Computed values

Compound, Space group, Functional, Remark, Result, expt.
Pd1 Sn2, Fm-3m, r2SCAN, -, energy above the convex hull 0.0 meV per atom; E_coh 3.88 eV/atom; total DOS at the Fermi energy 0.35 per eV per atom; Sommerfeld constant without mass enhancement 2.49 mJ/(mol K²); density 8.39 g cm⁻³; ΔE_f with SOC -0.332 eV/atom, "Pd1 Sn2 (I41/acd): Sommerfeld coefficient 5.13 mJ/(mol K²) (at low temperatures, from the heat capacity, on a single crystal), formation enthalpy -0.518 eV per atom (at 300 K, by direct drop calorimetry)"
Co2 Ge1 Sn2, Pmma, "PET-MAD, harmonic, on a structure that the potential relaxed and DFT didn't", -, edge ratio ν_high/ν_low of the lowest-lying vibrational band gap predicted by an ML potential (1 for a gapless spectrum) 1; zero-point vibrational energy (ZPVE) from a machine-learning interatomic potential 30.6 meV per atom; MLIP vibrational entropy S_vib at 298 K 175.0 J/(mol K), -
Ir1 Mo3 Ta4, Pmmm, r2SCAN, -, energy above the convex hull 16 meV per atom; E_coh 7.34 eV/atom; total DOS at the Fermi energy 0.58 per eV per atom; Sommerfeld constant without mass enhancement 10.96 mJ/(mol K²); density 15.17 g cm⁻³; ΔE_f with SOC -0.373 eV/atom, -
CrRh6Pt, P4/mmm, r2SCAN, -, energy above the convex hull 27 meV per atom; E_coh 5.32 eV/atom; total DOS at the Fermi energy 0.98 per eV per atom; Sommerfeld constant without mass enhancement 18.48 mJ/(mol K²); density 12.97 g cm⁻³; ΔE_f with SOC -0.095 eV/atom, -
Y6PN2S2, C2/m, r2SCAN, -, energy above the convex hull 82 meV per atom; E_coh 5.79 eV/atom; total DOS at the Fermi energy 0.38 per eV per atom; Sommerfeld constant without mass enhancement 9.8 mJ/(mol K²); density 4.92 g cm⁻³, -
Ba1 F10 Se2, C2/c, r2SCAN+rVV10, -, phonon entropy S_ph(50 K) 40 J/(mol K); phonon entropy S_ph(100 K) 113 J/(mol K); phonon entropy S_ph(200 K) 243 J/(mol K); phonon entropy S_ph(298 K) 343 J/(mol K); phonon entropy S_ph(600 K) 549 J/(mol K); phonon entropy S_ph(1000 K) 710 J/(mol K), -
Ni3 Os1 Pt4, I4/mmm, PBEsol+DMFT, -, electronic heat capacity coefficient 41.368 mJ/(mol K²), -
Ag1 La1 Si3 Sr1, Fmmm, r2SCAN, -, energy above the convex hull 1 meV per atom; E_coh 4.40 eV/atom; total DOS at the Fermi energy 0.46 per eV per atom; Sommerfeld constant without mass enhancement 6.54 mJ/(mol K²); density 5.01 g cm⁻³, -
Cu2 Ge1 O3, Cc, r2SCAN, -, C_v(50 K) 36.6 J/(mol K); C_v(100 K) 66.6 J/(mol K); C_v(200 K) 100.2 J/(mol K); C_v(298 K) 118.8 J/(mol K); C_v(600 K) 139.8 J/(mol K); C_v(1000 K) 145.8 J/(mol K), -
Fe2 Ni5 Rh5, C2/m, r2SCAN, -, energy above the convex hull 53 meV per atom; E_coh 5.02 eV/atom; total DOS at the Fermi energy 0.80 per eV per atom; Sommerfeld constant without mass enhancement 22.6 mJ/(mol K²); density 10.25 g cm⁻³, -
Co4 La1 P4 Y1, P4/mmm, r2SCAN, -, energy above the convex hull 0.0 meV per atom; E_coh 5.07 eV/atom; total DOS at the Fermi energy 0.44 per eV per atom; Sommerfeld constant without mass enhancement 10.5 mJ/(mol K²); density 6.58 g cm⁻³, -
Al3 Ca1 Fe2, P4/mmm, PBEsol+DMFT, -, electronic heat capacity coefficient 63.72 mJ/(mol K²), -
amorphous Ge39Te22Se20Sb19, -, r2SCAN+rVV10, a learned potential made the glass, phonon contribution to the entropy at room temperature 5.22 k_B per atom; zero point energy E_ZP 23.1 meV per atom, -
Ti3Cu3O, Fd-3m, "r2SCAN, harmonic", -, "r²SCAN-calculated S_vib at 298 K 185.5 J/(mol K); highest optical phonon frequency at the Gamma point calculated with r2SCAN without LO/TO splitting 509 cm^-1; most negative vibrational frequency with the r2SCAN meta-GGA (0 if all frequencies are real) 0 cm^-1; minimum optical phonon frequency at q = 0 (r2SCAN, imaginary given as negative) 97 cm^-1; average phonon frequency (r2SCAN) 233 cm^-1; ZPVE (r²SCAN) 43.3 meV per atom", -
Y3Pt2ZnIn3, P-62m, r2SCAN, -, energy above the convex hull 1 meV per atom; E_coh 4.55 eV/atom; total DOS at the Fermi energy 0.37 per eV per atom; Sommerfeld constant without mass enhancement 7.92 mJ/(mol K²); density 9.07 g cm⁻³; ΔE_f with SOC -0.939 eV/atom, -
Ca2 Hf1 Sb4 Y1, P2/m, r2SCAN+rVV10, -, energy above the convex hull 38 meV per atom; E_coh 4.37 eV/atom; total DOS at the Fermi energy 0.29 per eV per atom; Sommerfeld constant without mass enhancement 5.44 mJ/(mol K²); density 5.94 g cm⁻³; ΔE_f with SOC -1.048 eV/atom, -
Al1 Au1 Sr1, P-6m2, r2SCAN, -, energy above the convex hull 48 meV per atom; E_coh 3.57 eV/atom; total DOS at the Fermi energy 0.58 per eV per atom; Sommerfeld constant without mass enhancement 4.08 mJ/(mol K²); density 6.65 g cm⁻³; ΔE_f with SOC -0.656 eV/atom, -
Mg6NiCu5, Immm, r2SCAN, -, energy above the convex hull 58 meV per atom; E_coh 2.93 eV/atom; total DOS at the Fermi energy 0.33 per eV per atom; Sommerfeld constant without mass enhancement 9.2 mJ/(mol K²); density 4.84 g cm⁻³, -
NaGdFe2Ti4O12, P42mc, "a learned potential, harmonic, at constant volume, without any electrons' part, on a structure that the potential relaxed and DFT didn't", -, MLIP harmonic C_V(298 K) 384 J/(mol K), -
IrNiSi4, R-3m, PBEsol+DMFT, -, electronic heat capacity coefficient 3.366 mJ/(mol K²), -
WMoPt4, P4/mmm, PBEsol+DMFT, -, electronic heat capacity coefficient 9.204 mJ/(mol K²), -
Hf1 O4 Ti1, I41/amd, r2SCAN, -, minimum optical phonon frequency ω_min at the Γ point (imaginary modes negative) 100.4 cm^-1; isotropically averaged linear thermal expansion coefficient (TEC) at room temperature 3.698 ppm/°C; macroscopic Grüneisen parameter at room temperature 0.926; isobaric heat capacity at room temperature 112.26 J/(mol K); S(298.15 K) 120.06 J/(mol K), -
Al5 Ti1, Cm, PBEsol+DMFT, -, electronic heat capacity coefficient 8.238 mJ/(mol K²), -
3R-CaGe2, -, "a learned potential, harmonic, on a structure that the potential relaxed and DFT didn't", -, edge ratio ν_high/ν_low of the lowest-lying vibrational band gap predicted by an ML potential (1 for a gapless spectrum) 1; zero-point vibrational energy (ZPVE) from a machine-learning interatomic potential 30.9 meV per atom; MLIP vibrational entropy S_vib at 298 K 99.3 J/(mol K), -
L12 U3Si, -, r2SCAN, -, energy above the convex hull 41 meV per atom; E_coh 5.48 eV/atom; total DOS at the Fermi energy 1.68 per eV per atom; Sommerfeld constant without mass enhancement 15.84 mJ/(mol K²); density 16.11 g cm⁻³; ΔE_f with SOC -0.229 eV/atom, "U3Si (I4/mcm): density 15.6 g/cm³, formation enthalpy -100 kJ/mol (fluorine bomb calorimetry)"
B4 Co1 Ni7, Amm2, PBEsol+DMFT, -, electronic heat capacity coefficient 27.40 mJ/(mol K²), -
Co5 Li1 S8, F-43m, r2SCAN, -, C_v(50 K) 35 J/(mol K); C_v(100 K) 127 J/(mol K); C_v(200 K) 253 J/(mol K); C_v(298 K) 300 J/(mol K); C_v(600 K) 336 J/(mol K); C_v(1000 K) 344 J/(mol K), -
S3 Se1 Si2, C2, PET-OMAD-S (machine-learned potential), -, isotropically averaged linear thermal expansion coefficient (TEC) at room temperature 18.11 ppm/°C; macroscopic Grüneisen parameter at room temperature 0.821; isobaric heat capacity at room temperature 127.50 J/(mol K); S(298.15 K) 160.44 J/(mol K), -
Ti2V2CN3, Cmmm, PBEsol+DMFT, -, electronic heat capacity coefficient 15.488 mJ/(mol K²), -
Co5 Nb1, F-43m, r2SCAN, -, energy above the convex hull 47 meV per atom; E_coh 5.01 eV/atom; total DOS at the Fermi energy 0.93 per eV per atom; Sommerfeld constant without mass enhancement 13.08 mJ/(mol K²); density 8.94 g cm⁻³, -
IrPdO2, R-3m, PBEsol+DMFT, "doubtful: differences from other cells or methods may come from unequal k-meshes, smearings or other settings", electronic heat capacity coefficient 12.224 mJ/(mol K²), -
Pd5In3 phase, -, r2SCAN, -, relative formation volume ΔV_f/V_elements -12.8 %; formation enthalpy ΔH_f -454.4 kJ/mol; energy relative to the lowest-energy decomposition products -10.4 kJ/mol; Young's modulus (Y) 100 GPa; bulk modulus B 143 GPa; isotropic shear modulus G 36 GPa, -